Simulation summary

Q: What does GGA-PBEsol give for alpha-Fe?
A: The elastic constant C12 is 175.9 GPa, the elastic constant C44 is 128.2 GPa, the largest spin moment on one atom is 2.158 μB, the Poisson's ratio (Hill average) is 0.303, the longitudinal speed of sound in a polycrystal is 6.535 km/s and the transverse speed of sound in a polycrystal is 3.477 km/s.
Experiment gives it a C12 of 136 GPa (bcc, single crystal, 298 K), a C44 of 116.4 GPa (α, single crystal), an ordered moment of 2.2 μB (for Fe, by neutron scattering), a Poisson's ratio of 0.28 (welded), a longitudinal speed of sound of 5920 m/s (acoustic wave velocities) and a transverse speed of sound of 3.225 km/s (polycrystal, soft iron).